First-principles data

| crystal | symmetry | case | expt. | theory | remark | result |
|---|---|---|---|---|---|---|
| NaPbSeI | R3m | - | - | DFT-r2SCAN | - | lattice constant a 4.392 Å; lattice constant c 22.84 Å; density 5.693 g/cm³; mean distance to the nearest neighbour 3.047 Å |
| Al3Ga2PAs4 | Imm2 | under 0.5 GPa pressure | - | DFT-HSE06 | - | lattice constant a 3.979 Å; lattice constant b 3.980 Å; lattice constant c 28.13 Å; density 4.107 g/cm³; mean distance to the nearest neighbour 2.431 Å; shortest distance from P to its first shell of neighbours 2.389 Å |
| YIr2In | P63/mmc | - | - | DFT-r2SCAN | - | lattice constant a 4.539 Å; lattice constant c 8.888 Å; density 12.32 g/cm³; mean distance to the nearest neighbour 2.686 Å; shortest distance from Ir to its first shell of neighbours 2.523 Å; longest distance from Ir to its first shell of neighbours 3.249 Å |
| In5GaAs2Sb4 | Cm | - | - | DFT-r2SCAN | - | lattice constant a 19.46 Å; lattice constant b 4.490 Å; lattice constant c 8.983 Å; density 5.569 g/cm³; mean distance to the nearest neighbour 2.675 Å; β of the conventional cell 103.3 ° |
| orthorhombic perovskite TbScO3 | - | - | a = 5.723 Å (Pbnm b, on the paper's own axes) | revTPSS | - | lattice constant a 5.737 Å; lattice constant b 7.914 Å; lattice constant c 5.440 Å |
| double perovskite Ba2CoReO6 | - | - | a = 8.078 Å | DFT-r2SCAN | not the ground state | lattice constant a 8.070 Å |
| Bi2CdS4 | C2/m | - | a = 13.12, b = 3.986, c = 14.623 Å (single crystal, 296.2 K, single-crystal X-ray diffraction, on the paper's own axes) | B3LYP | - | lattice constant a 13.539 Å; lattice constant b 4.067 Å; lattice constant c 15.752 Å; cell angle β 115.24 degrees |
| GaAl2N3 | P4/nmm | - | - | DFT-r2SCAN | - | lattice constant a 2.898 Å; lattice constant c 12.34 Å; density 5.312 g/cm³; mean distance to the nearest neighbour 2.014 Å; shortest distance from Al to its first shell of neighbours 1.993 Å; longest distance from Al to its first shell of neighbours 2.067 Å |